{"compound": "Ba₃Ir(CN)₃", "space_group": "P6₃/m", "system": "C vacancy, in the growth limit that most favours this defect", "method": "r²SCAN with HSE06 band edges", "defect formation energy at the valence band maximum (q = +2) [eV]": 0.99, "defect formation energy at the valence band maximum (q = +1) [eV]": 0.91, "defect formation energy at the valence band maximum (q = 0) [eV]": 1.03, "defect formation energy at the valence band maximum (q = -1) [eV]": 1.67, "defect formation energy at the valence band maximum (q = -2) [eV]": 2.73}
{"compound": "Pt₂GaCrO₈", "space_group": "Cmmm", "method": "r2SCAN", "stiffness matrix element C44 [GPa]": 142, "stiffness matrix element C55 [GPa]": 81.6, "stiffness matrix element C66 [GPa]": 27.3}
{"compound": "rutile-type ZrO2", "space_group": "P42/mnm", "method": "r²SCAN+rVV10", "formation energy from the elements [eV per atom]": -3.74, "experiment": "ZrO2 (baddeleyite, P21/c): formation enthalpy -1097.5 kJ/mol (298.15 K)"}
{"compound": "Sr₄TiTa₃O₁₂", "space_group": "P4/mmm", "system": "(103) slab", "method": "r2SCAN", "surface energy per unit area [J/m^2]": 1.30}
{"compound": "Ca₂CdAs₂", "space_group": "Cmc2₁", "method": "HSE06", "calculated minimum direct band gap [eV]": 1.55, "ρ [g/cm3]": 4.43, "E_compound − E_competing phases [meV per atom]": -48, "experiment": "band gap 1.0 eV (UV/vis absorption)"}
{"compound": "In₂SbN", "space_group": "P-4m2", "method": "PBEsol", "ρ [g/cm3]": 6.430, "average nearest-neighbor distance [Å]": 2.371, "mean separation ⟨d⟩ between antimony and its 4 closest neighbors [Å]": 2.879, "mean separation ⟨d⟩ between nitrogen and its 4 closest neighbors [Å]": 2.201}
{"compound": "CrRh₂Te₄", "space_group": "C2/m", "method": "r2SCAN", "stiffness matrix element C44 [GPa]": 45.2, "stiffness matrix element C55 [GPa]": 35.7, "stiffness matrix element C66 [GPa]": 34.0, "stiffness matrix element C15 [GPa]": -20.7, "stiffness matrix element C25 [GPa]": -0.5, "stiffness matrix element C35 [GPa]": -8.6}
{"compound": "La₂Pd₈Sb", "space_group": "Amm2", "method": "r2SCAN", "unsigned quadrupole coupling constant (QCC) of Sb [MHz]": 74.2, "highest Sb NQR frequency [MHz]": 20.6}
{"compound": "Nb₅Se₂S₂", "space_group": "C2/m", "method": "r2SCAN", "remark": "metallic, and in good metals electrons carry most of the heat", "κ_e (Wiedemann–Franz, 300 K) [W/m-K]": 7.2, "ratio of bulk modulus to shear modulus": 2.02, "longitudinal elastic wave velocity (v_l) [km s⁻¹]": 5.55, "shear-wave speed c_s [km s⁻¹]": 3.03, "v_m [km s⁻¹]": 3.38, "Debye temperature [K]": 384, "lower limit of lattice thermal conductivity [W/m-K]": 0.94}
{"compound": "cadmium diarsenide", "space_group": "I4₁22", "method": "PET-OMAD-S (machine-learned potential)", "lowest zone-center optical phonon frequency (negative if imaginary) [1/cm]": 45.61}
{"compound": "MnTaTe₄", "space_group": "P-3m1", "method": "r²SCAN+rVV10", "Mn 3d partial density of states at the Fermi level per eV per Mn atom": 0.21, "Ta 5d partial density of states at the Fermi level per eV per Ta atom": 1.32, "Te 5s partial density of states at the Fermi level per eV per Te atom": 0.011, "Te 5p partial density of states at the Fermi level per eV per Te atom": 0.29}
{"compound": "CaCu₄Ga₂", "space_group": "P4₂/mnm", "method": "r2SCAN", "ρ [g/cm3]": 6.75, "E_compound − E_competing phases [meV per atom]": 43, "cohesive energy of the solid [eV per atom]": 3.55, "DOS(E_F) [per eV per atom]": 0.39}
{"compound": "Ir₃Zn", "space_group": "Pmmm", "method": "HISS", "lowest zone-center optical phonon frequency (negative if imaginary) [1/cm]": 125.2}
{"compound": "Cu10Hg3Zn2Sn5S20", "space_group": "C2", "method": "r2SCAN", "formation energy from the elements [eV per atom]": -0.46}
{"compound": "YPtSi₃", "space_group": "I4mm", "method": "r2SCAN", "Fermi-level density of states [per eV per atom]": 0.29}
{"compound": "Ba3Pd4Al4", "space_group": "Immm", "method": "r2SCAN", "Bader partial charge averaged over Ba sites [e]": 1.15, "Bader partial charge averaged over Pd sites [e]": -1.67, "Bader partial charge averaged over Al sites [e]": 0.80}
{"compound": "amorphous Se-Ge-Si-Sb (27 at.% Ge, 22 at.% Si and 12 at.% Sb, balance Se)", "method": "r²SCAN+rVV10", "remark": "a learned potential made the glass; this method failed its lab check; its conductivities tend to be low", "Allen-Feldman thermal conductivity at 600 K [W/m-K]": 0.192}
{"compound": "ordered GeSe₀.₇₅S₀.₂₅", "space_group": "R3m", "system": "temperature: 600, bands: hse06, carriers: holes, doping: 19", "method": "perturbation theory (r²SCAN)", "electronic contribution to the dielectric constant as entered in AMSET": 15.4}
{"compound": "K₂ZnCoH₆", "space_group": "P-3m1", "method": "PBEsol", "mean density of states in a window of roughly ±0.2 eV centred on E_F [states/eV per atom]": 0.279, "spin polarization near E_F [%]": 20.73, "Voigt–Reuss–Hill shear modulus [GPa]": 18.45, "aggregate Young's modulus Y (VRH) [GPa]": 45.70, "elastic constant C11 [GPa]": 41.91, "elastic constant C12 [GPa]": 15.45}
{"compound": "Pt₂Pb₅", "space_group": "R-3m", "method": "PBEsol", "mean density of states in a window of roughly ±0.2 eV centred on E_F [states/eV per atom]": 0.499, "Voigt–Reuss–Hill shear modulus [GPa]": 17.17, "aggregate Young's modulus Y (VRH) [GPa]": 47.62, "elastic constant C11 [GPa]": 95.48, "elastic constant C12 [GPa]": 59.74, "elastic constant C13 [GPa]": 61.29}
{"compound": "Ni₂Rh₄IrPt", "space_group": "P4/mmm", "method": "r2SCAN", "volume dependence of the magnetic moment, ∂ln m/∂ln V": 4.12, "B [GPa]": 254}
{"compound": "MoReS₄", "space_group": "P-6m2", "system": "at a pressure of 1 GPa", "method": "HLE17", "mean density of states in a window of roughly ±0.2 eV centred on E_F [states/eV per atom]": 0.429, "spin polarization near E_F [%]": 70.09, "largest on-site spin moment [μ_B]": 0.808}
{"compound": "NbNiB₂", "space_group": "Pnma", "method": "r²SCAN + spin-orbit coupling", "remark": "The undoped crystal's own electrons and holes change the coefficient by 10 μV/K or more up to 10²¹ per cm³ at 300 K, up to 10²¹ at 600 K and up to 10²¹ at 900 K, and the second set's often at heavier doping and lower temperature too. Those values, of which some even have their sign reversed, hang on the overlap, and on giving electrons and holes the same relaxation time. r2SCAN can close a real gap", "intrinsic conductivity normalised by the relaxation time τ at 300 K [×10¹⁸ per Ω m s]": 170, "intrinsic conductivity normalised by the relaxation time τ at 600 K [×10¹⁸ per Ω m s]": 180, "intrinsic conductivity normalised by the relaxation time τ at 900 K [×10¹⁸ per Ω m s]": 180}
{"compound": "ScNbSi₂O₈", "space_group": "I-4m2", "system": "electron transport", "method": "r²SCAN + spin-orbit coupling", "maximum PF/τ at 300 K [×10¹⁰ W/(m K² s)]": 18, "maximum PF/τ at 600 K [×10¹⁰ W/(m K² s)]": 29, "maximum PF/τ at 900 K [×10¹⁰ W/(m K² s)]": 31}
{"compound": "potassium orthovanadate", "space_group": "I-42m", "method": "DD-r²SCANH", "smallest vertical gap relative to the band gap E_g, both from DD-r2SCANH [eV]": 0.06}
{"compound": "AgI", "space_group": "F-43m", "system": "electrons", "method": "HSE06 + spin-orbit coupling", "maximum PF/τ at 300 K [×10¹⁰ W/(m K² s)]": 1.9, "maximum PF/τ at 600 K [×10¹⁰ W/(m K² s)]": 5.1, "maximum PF/τ at 900 K [×10¹⁰ W/(m K² s)]": 9.1}
{"compound": "PdSe6Br2", "space_group": "P-1", "method": "r²SCAN + spin-orbit coupling", "remark": "The undoped crystal's own electrons and holes change the coefficient by 10 μV/K or more up to 10¹⁹ per cm³ at 900 K, and the second set's often at heavier doping and lower temperature too. Those values hang on the gap, and on giving electrons and holes the same relaxation time. r2SCAN usually makes a gap too narrow. HSE06 gives these bands a gap of 1.60 eV", "undoped thermopower S at 600 K with relaxation time inversely proportional to the DOS [uV/K]": 263, "undoped thermopower S at 900 K with relaxation time inversely proportional to the DOS [uV/K]": 102}
{"compound": "rhombohedral Ba₂BiSbO₆", "method": "r2SCAN", "average second-order on-site IFC of Ba atoms [N/m]": 88, "average second-order on-site IFC of Bi atoms [N/m]": 192, "average second-order on-site IFC of Sb atoms [N/m]": 532, "average second-order on-site IFC of O atoms [N/m]": 139}
{"compound": "LaAgNb2O7", "space_group": "I-4m2", "method": "r2SCAN", "NLO coefficient d_powder [pm/V]": 2.19, "largest nonlinear optical coefficient d with fundamental and second harmonic polarised in the same direction [pm/V]": 2.99, "Miller's delta [pm/V]": 0.042}
{"compound": "amorphous HfZrMgSrON (16.7 at.% Hf, 12.4 at.% Zr, 4.4 at.% Mg, 2.9 at.% Sr, 59.8 at.% O and 3.8 at.% N)", "method": "r²SCAN+rVV10", "remark": "a learned potential made the glass; this method failed its lab check; its conductivities tend to be low", "Allen-Feldman thermal conductivity at 100 K [W/m-K]": 0.419, "Allen-Feldman thermal conductivity at 150 K [W/m-K]": 0.586, "Allen-Feldman thermal conductivity at 200 K [W/m-K]": 0.708, "Allen-Feldman thermal conductivity at 250 K [W/m-K]": 0.796, "Allen-Feldman thermal conductivity at 400 K [W/m-K]": 0.932, "Allen-Feldman thermal conductivity at 500 K [W/m-K]": 0.974}
{"compound": "bismuth tantalate", "space_group": "Pnc2", "system": "free holes", "method": "r²SCAN + spin-orbit coupling", "maximum PF/τ at 300 K [×10¹⁰ W/(m K² s)]": 17, "maximum PF/τ at 600 K [×10¹⁰ W/(m K² s)]": 28, "maximum PF/τ at 900 K [×10¹⁰ W/(m K² s)]": 31}
{"compound": "Sc₈MgAg₂", "space_group": "C2/m", "method": "r2SCAN", "bare plasma frequency ω_pl [eV]": 1.84, "root-mean-square Fermi velocity [×10⁵ m/s]": 1.65, "ρ_0λ product [×10⁻¹⁶ Ω m²]": 26.2, "smallest intraband plasma frequency [eV]": 1.62, "Drude plasma energy (maximum over directions) [eV]": 2.05, "ρλ along the most favorable axis [×10⁻¹⁶ Ω m²]": 22.3}